Simulation summary

compound	symmetry	system	theory	remark	result	experimental value
Pt(111)/ZrN(100)	-	-	r²SCAN+rVV10	-	work of separation per unit area 3.85 J/m2; shortest interatomic distance across the interface 2.68 angstrom; contact potential difference V_CPD 3.57 eV	-
NaMo2(PO4)3	C2	-	r²SCAN+U and HSE06	-	low-frequency dielectric constant 9	-
RbZnBe3F9	P-6c2	-	r²SCAN	-	band-gap shift per unit pressure 14.0 meV/GPa; calculated band gap volume deformation potential -0.75 eV; calculated a_V (lowest direct gap) -0.69 eV; K 53.6 GPa	-
BiTiNbO6	P1	-	r²SCAN	-	m_h* (21° from b*) 0.85 m0; m* of holes at 19° from the a-axis 2.8 m0; hole effective mass at 17° from [10−1] 4.1 m0	-
CsCl-type ZrCo	-	-	r²SCAN	-	plasma energy 5.11 eV; Fermi-surface rms average of v_F 5.64 ×10⁵ m/s; ρ·λ 10.9 ×10⁻¹⁶ Ω m²; transport spin polarization P_t 44 %	-
Ba2Mg6CuZn	Fm-3m	-	r²SCAN	-	interband part of Im ε(ω) at a photon energy of 0.5 eV 16; interband part of Im ε(ω) at a photon energy of 0.75 eV 17; interband part of Im ε(ω) at a photon energy of 1 eV 25; interband part of Im ε(ω) at a photon energy of 1.25 eV 32; interband part of Im ε(ω) at a photon energy of 1.5 eV 26; interband part of Im ε(ω) at a photon energy of 2 eV 20	-
BaPtSeO6	P312	-	PET-OMat-S (machine-learned potential)	-	lowest zone-centre optic mode frequency (negative when imaginary) 84.64 1/cm	-
Cu2TiSe3	C2/m	hydrogen at an interstitial site (H_i), defect formation energy minimized over growth conditions	r²SCAN with HSE06 band edges	-	formation energy for E_F in the middle of the band gap 1.58 eV	-
FeRh4ZnGa2	P4/mmm	-	r²SCAN	-	reflectance at 450 nm 54 %; reflectance at 550 nm 55 %; reflectance at 633 nm 54 %; reflectance at 650 nm 53 %	-
Sr2HfSe4	Pbam	-	r²SCAN+rVV10 shifted to the HSE06 gap	-	refractive index n_a at 589 nm 2.67; refractive index n_b at 589 nm 2.70; refractive index along the c axis at 589 nm 2.99	-
PbCl2-type BaBr2	-	-	PBE0	-	unit-cell edge length a 8.322 angstrom; unit cell dimension b 5.027 angstrom; lattice constant c 9.998 angstrom	a = 8.276, b = 4.956, c = 9.919 Å (quoted from Brackett et al., on the paper's own axes)
Y6InGe2Se3	C2/m	-	r²SCAN+rVV10	-	optical dielectric constant (real part, 633 nm) 3.5; Im(ε) at 633 nm 10	-
Sc3MgCo4Si4	Pm	-	r²SCAN	-	mean atomic volume 14 A^3/atom	-
Cd0.4375Mg0.5625Se/Hg0.25Cd0.75S on InP(001)	-	-	HSE06 with spin–orbit coupling	-	band offset CBM(Hg0.25Cd0.75S) − CBM(Cd0.4375Mg0.5625Se) -0.869 eV; band offset VBM(Cd0.4375Mg0.5625Se) − VBM(Hg0.25Cd0.75S) 0.021 eV; calculated band gap E_g of Cd0.4375Mg0.5625Se 2.450 eV; calculated band gap E_g of Hg0.25Cd0.75S 1.602 eV	-
InBr3	C2/m	-	r²SCAN+rVV10	-	rms atomic displacement of indium per Cartesian direction at 0 K 0.044 angstrom; rms atomic displacement of bromine per Cartesian direction at 0 K 0.051 angstrom	-
Sb4Se3	R-3m	-1% axial strain in the [1-100] direction	MACE-MPA-0+D3(BJ) (machine-learned potential)	-	lowest zone-centre optic mode frequency (negative when imaginary) 41.84 1/cm	-
CuBSe2(110)/Ba2ZnAs2(110)	-	-	r²SCAN+rVV10	-	work of separation per unit area 0.50 J/m2; shortest interatomic distance across the interface 2.26 angstrom; interface dipole 1.84 eV	-
Sr5MnFe4O10	Fmmm	-	HSE	-	calculated E_gap 0.9 eV	-
(C3H6O)(Br2)	C2/c	-	r²SCAN+rVV10	-	absolute value of eQV_zz/h at the bromine nucleus 738 MHz; Br NQR frequency ν_NQR (highest line) 369 MHz	-
ScHf2Rh5	Pbam	-	r²SCAN	-	unscreened Drude plasma energy 3.28 eV; lowest of the three principal unscreened plasma energies 2.40 eV; lowest-energy plasmon 10.84 eV; solar-weighted absorptance of an optically thick sample 44 %; visible light transmittance of a 10 nm film 22 %; spectral extent of optical hyperbolicity 0.00 eV	-
Al2(SeO4)3	Pbcn	-	r²SCAN	-	energy above the convex hull 21 meV atom⁻¹; cohesive energy E_c 4.27 eV per atom; calculated density 3.70 g cm⁻³	Al2(SeO4)3 (rhombohedral, R-3): density = 3.62 g/cm³ (powder, X-ray density)
SrCuCo2F8	Cmmm	-	r²SCAN+U	-	band-gap shift per unit pressure -36.9 meV/GPa; calculated band gap volume deformation potential 2.97 eV; calculated a_V (lowest direct gap) 2.97 eV; d ln M/d ln V 0.06; K 80.5 GPa	-
RaBaSrSe3	C2/m	-	r²SCAN	-	ΔE_f -2.3 eV per atom	-
MoRh2Zn	P4/mmm	-	r²SCAN	-	unscreened Drude plasma energy 6.53 eV; lowest of the three principal unscreened plasma energies 6.35 eV; lowest-energy plasmon 12.33 eV; solar-weighted absorptance of an optically thick sample 34 %; visible light transmittance of a 10 nm film 12 %; spectral extent of optical hyperbolicity 0.00 eV	-
Ba2Ga3Ge	Fmmm	-	r²SCAN	-	reflectance at 450 nm 40 %; reflectance at 550 nm 39 %; reflectance at 633 nm 47 %; reflectance at 650 nm 47 %	-
CuAl5Se8	P-42m	-	HSE	-	calculated E_gap 2.2 eV	-
film of Ti0.9Ga0.1O1.95 on 4H-SiC	-	-	dielectric-dependent PBE0	a learned potential made the glass	calculated insulator band gap 4.77 eV	-
MgZnSe2	P-4m2	magnesium hopping between interstitial positions, ion charge: 2, path: the easiest	HSE06 on a learned potential's paths	-	migration energy ΔE_m 0.64 eV	-
Y2Ru5Ga9	I4/mmm	-	r²SCAN	-	4p orbital population per Ga atom (occupied states) 2.1; centroid of the occupied Ga 4p PDOS (E_F = 0) -3.96 eV	-
TiV2Mo6	C2/m	-	r²SCAN	-	optical dielectric constant (real part, 633 nm) -2.3; Im(ε) at 633 nm 30	-
Bi3AsTe3	P21/m	(001)-oriented surface, top layer BiAsTe, then Bi, from the bulk band edges	r²SCAN+rVV10	-	surface ionisation energy 4.8 eV	-
Sr4NpN4	C2/m	-	r²SCAN+rVV10	-	energy above the convex hull 13 meV atom⁻¹; cohesive energy E_c 4.64 eV per atom; calculated density 5.34 g cm⁻³; E_form (SOC) -1.125 eV per atom	-